At the DFT (r2SCAN) level, Al4PdSi (I4_1/amd, No. 141) shows a modulus of the aluminum nuclear quadrupole coupling e²Qq/h of 8.52 MHz, a highest-frequency Al NQR line of 2.39 MHz, a principal component of the electric field gradient at the silicon site of 0.29 ×10²¹ V/m² and an EFG asymmetry (Si) of 0.00.
At the DFT (r2SCAN) level, PtAl2 on top of Ge(111) shows an interfacial energy σ of 0.61 J m⁻².
According to DFT-PBEsol, MgZnSi2Sb3P (P1) (-1.6% uniaxial strain along [001]) has a lowest Γ-point phonon frequency excluding acoustic modes (imaginary reported as negative) of 50.33 cm⁻¹.
According to revTPSS, B3Ca5FO9 (Cm, No. 8) has an average volume per atom of 12.7 Å³/atom. When it is measured, the volume is 12.59 Å³/atom (diffraction).
According to a test of r2SCAN+U's magnetic order (no splitting calculated), Gd2NiO4 (I4/mmm, No. 139) (remark: not an altermagnet) has a HSE06 mean altermagnetic band splitting of 0.000 eV.
According to r2SCAN+rVV10, SbSn3 (P4/mmm, No. 123) has an ω_p of 8.67 eV, a root-mean-square Fermi velocity of 12.2 ×10⁵ m/s, a ρ_0λ product of 8.50 ×10⁻¹⁶ Ω m², an ω_p,min of 8.35 eV, a maximum plasma energy ħω_p of 8.83 eV and a product of resistivity and electron mean free path along the most favourable axis of 8.09 ×10⁻¹⁶ Ω m².
According to DFT (r2SCAN), In5GaS8 (I-4) (remark: without LO-TO splitting) has a highest phonon wavenumber at q = 0 (without LO–TO splitting) of 319 cm⁻¹.
According to DFT (r2SCAN), O12Se4TeTi (P-1, No. 2) has an absorption edge at α = 10 μm⁻¹ of 3.299 eV, a reflectivity R(λ = 589 nm) of 17.10 %, an index of refraction at 589 nm of 2.410, a k at 589 nm of 0.008, an index of refraction at 193 nm of 1.950 and a k at 193 nm of 1.248.
At the DFT (r2SCAN) level, the 237Np Mössbauer resonance in rock salt NpS shows a δ_IS (Np, rel. to NpAl2) of 28 mm/s.
At the r2SCAN+U+rVV10 level, Au2Br6V (C2/c, No. 15) shows an average atomic basin volume of gold from Bader analysis of 26.9 Å³, an average atomic basin volume of vanadium from Bader analysis of 9.6 Å³ and an average atomic basin volume of bromine from Bader analysis of 31.8 Å³.
At the r2SCAN shifted to the HSE06 gap with spin–orbit coupling level, Rb2OsF8 (Imm2) shows an absorption threshold for vertical transitions at α = 1 μm⁻¹ of 5.60 eV, a computed optical absorption onset relative to E_g of 2.66 eV, an absorption threshold for vertical transitions at α = 10 μm⁻¹ of 6.99 eV, an α_direct at λ = 589 nm of 0.00 per μm and a limiting efficiency of a 0.5-micrometre-thick solar cell based on the direct absorption spectrum of 0.4 %.
According to derived from VASP (r2SCAN) and from the RPA on formation and cohesion (on r2SCAN's orbitals), Ni2SbTe (P-6m2, No. 187) has a random-phase approximation energy of formation relative to the DFT value of -0.035 eV per atom.
According to r2SCAN+U, CoLa2NiO6 (R-3, No. 148) (temperature: 300 K) has a median free path ℓ of the phonons that carry heat of 6.3 nm, a median group velocity of heat-carrying phonons of 2.6 km/s and a median phonon lifetime (heat-carrying modes) of 2.9 ps.
At the DFT (r2SCAN) level, BiDy5Ru2 (I4/mcm, No. 140) shows a ρ of 10.00 g/cc, an energy above the convex hull of competing phases of 19 meV atom⁻¹ and a density of states at the Fermi energy of 0.84 per eV per atom.
According to r2SCAN+rVV10, the (10-10) surface of BaNi3 (R-3m) (11.7 Å film) has a density of states N(E) averaged over approximately E_F ± 0.2 eV of 0.965 states/eV per atom.
According to r2SCAN shifted to the HSE06 gap with spin–orbit coupling, AsGePt (Pbca, No. 61) has a computed optical absorption onset relative to E_g of 0.44 eV, an absorption threshold for vertical transitions at α = 10 μm⁻¹ of 1.05 eV, an α_direct at λ = 589 nm of 47 per μm and a limiting efficiency of a 0.5-micrometre-thick solar cell based on the direct absorption spectrum of 6.7 %.